Computed values

CuAlSi2As4 (space group I-4), temperature: 300, carriers: holes, doping: 18
functional: r2SCAN
longitudinal modulus, as AMSET was given it: 149 GPa

stannite Cu2ZnSiTe4
functional: r2SCAN
density: 5.71 g/cm³
energy above competing phases: 9 meV/atom
cohesive energy: 3.11 eV/atom
experiment: density 5.77 g/cm³ (stannite, 300 K, X-ray)

K4(CO3)(O2) (space group P-1)
functional: PBEsol
density: 2.25 g/cm³

Zr3Ti3RuBi2 intermetallic (space group P-62m)
functional: r2SCAN
density: 8.33 g/cm³
energy above competing phases: 76 meV/atom
cohesive energy: 5.06 eV/atom
states at Fermi level: 0.66 per eV per atom

TmPt4Al intermetallic (space group I4/mmm), element: Al
functional: r2SCAN, with a core hole
mean Al 2p3/2 binding energy with a core hole: 73.03 eV
range of the Al 2p3/2 binding energies over the sites: 0.00 eV

vanadium tantalum oxide VTaO4 (space group I-4m2)
functional: MACE-MPA-0 (machine-learned potential)
bulk modulus: 143 GPa

tin monoarsenide (space group I4mm)
functional: PBEsol
phonon-limited resistivity at 300 K: 10 μΩ cm
experiment: SnAs (Fm-3m): resistivity 50 μΩ cm (298 K)

thallous tungstate (space group P-3m1)
functional: r2SCAN
density: 7.79 g/cm³
energy above competing phases: 10 meV/atom
cohesive energy: 5.11 eV/atom
experiment: Tl2WO4 (hexagonal): density 7.854 g/cm³

AgCuS (space group Cmcm)
functional: PBE
volume: 19 Å³ per atom
experiment: volume 18.00 Å³/atom (diffraction)

SrZrO3 (space group R-3c)
functional: r2SCAN
energy given off in reacting with ice: 0.09 eV per molecule

Zn-doped GaAs (10^17 cm⁻³) grown at 875 °C with an anion share of 0.45
functional: r2SCAN
log10 of the holes per cm³: 16.98
log10 of the solubility per cm³: 20.62
supersaturation: -1.49 eV

Sn3S4Se2 (space group Cm), sheet, 2 layers
functional: PET-OMAD-S+D3(BJ) (machine-learned potential)
cleavage energy: 0.6 J/m²

potassium nickel arsenide K2Ni3As3 (space group P-6m2)
functional: r2SCAN+rVV10
density: 4.69 g/cm³
cohesive energy: 3.62 eV/atom
states at Fermi level: 0.60 per eV per atom

CuIr intermetallic (space group P4/mmm)
functional: PBE
resistivity times mean free path, ρλ (along c): 5.294 10⁻¹⁶ Ω m²

Sr3Pb4Te7 (space group R3)
functional: r2SCAN+rVV10
volume: 36 Å³ per atom

fcc niobium dihydride
functional: RPBE
density of states within about 0.2 eV of the Fermi level: 0.325 states/eV per atom
mean Fermi velocity: 5.507 10⁵ m/s
Drude plasma energy (mean over directions): 5.994 eV
resistivity times mean free path, ρλ (mean over directions): 8.104 10⁻¹⁶ Ω m²

BaZn2P2 (space group I4/mmm)
functional: r2SCAN
theoretical least direct gap: 0.62 eV

Be11SiB2C4 (space group P-4m2)
functional: r2SCAN
magnetic moment: 0.0 μB per atom

ordered Sc0.75In0.25N (space group P4/mmm), uniaxial strain ∥ [100]: -2%
functional: PBEsol
lowest optical phonon at the zone centre (negative if imaginary): 115.0 cm⁻¹

full-Heusler HfPd2In
functional: PBEsol
formation energy: -0.7 eV per atom

B2AsSb (space group P-4m2), at a pressure of 12 GPa
functional: PBEsol
remark: without LO-TO splitting
highest zone-center phonon: 738 cm⁻¹

Ag3IBr2 (space group Immm)
functional: r2SCAN
formation energy: -0.4 eV per atom

barium nickel tin antimonide BaNiSn2Sb (space group I4mm)
functional: r2SCAN
theoretical band gap: 0.0 eV

HfTiC2 (space group P4/mmm)
functional: PET-OMat-S (machine-learned potential)
shear modulus (Hill average): 159.8 GPa
Young's modulus (Hill average): 390.2 GPa
elastic constant C11: 444.5 GPa
elastic constant C12: 145.4 GPa
elastic constant C13: 110.0 GPa
elastic constant C33: 478.5 GPa

rubidium barium palladium sulfide RbBaPdS7 (space group Cm)
functional: r2SCAN+rVV10
magnetic moment: 0.0 μB per atom

yttrium nickel borocarbide (space group I4/mmm)
functional: r2SCAN
density of states within about 0.2 eV of the Fermi level: 0.486 states/eV per atom
Drude plasma energy (mean over directions): 4.723 eV
Drude plasma energy (in the basal plane): 4.891 eV
Drude plasma energy (along c): 4.365 eV
resistivity times mean free path, ρλ (mean over directions): 9.595 10⁻¹⁶ Ω m²
resistivity times mean free path, ρλ (in the basal plane): 8.887 10⁻¹⁶ Ω m²
experiment: plasma energy 4.25 eV (reflectance and EELS)

Bi2HgSe2Cl4 (space group C2/m)
functional: r2SCAN
formation energy: -0.8 eV per atom

lanthanum thorium iridium carbide LaThIrC2 (space group I4mm)
functional: r2SCAN
volume: 19 Å³ per atom

AgBa2PF2 (space group P6_3/mmc)
functional: an independent-particle absorption spectrum (r2SCAN, shifted to HSE06's gap)
photon energy at which absorption reaches 1 per μm: 1.90 eV
electronic permittivity by independent particles: 5.81
spread of the onset of absorption between polarisations: 1.37 eV
theoretical height of the onset of absorption above the band gap: 0.27 eV

strontium lead oxide SrPbO2 (space group R-3m)
functional: r2SCAN, of the electrons alone, at long wavelengths
refractive index: 2.344
birefringence: 0.154

cubic aluminum monophosphide
functional: PET-OMAD-S (machine-learned potential)
mean lattice thermal conductivity at 300 K: 85.78 W/(m K)
mean lattice thermal conductivity at 300 K with a single isotope of each element: 85.78 W/(m K)
experiment: thermal conductivity 90 W/(m K) (zincblende, 298 K)

strontium indium phosphide SrIn2P2 (space group R-3m)
functional: r2SCAN
density-of-states mass of the electrons: 0.11 mₑ
electron mass in the lightest direction: 0.09 mₑ
electron mass in the heaviest direction: 0.13 mₑ
electrons' distance to the next band at their edge: 1.05 eV
density-of-states mass of the holes: 0.29 mₑ
hole mass in the lightest direction: 0.08 mₑ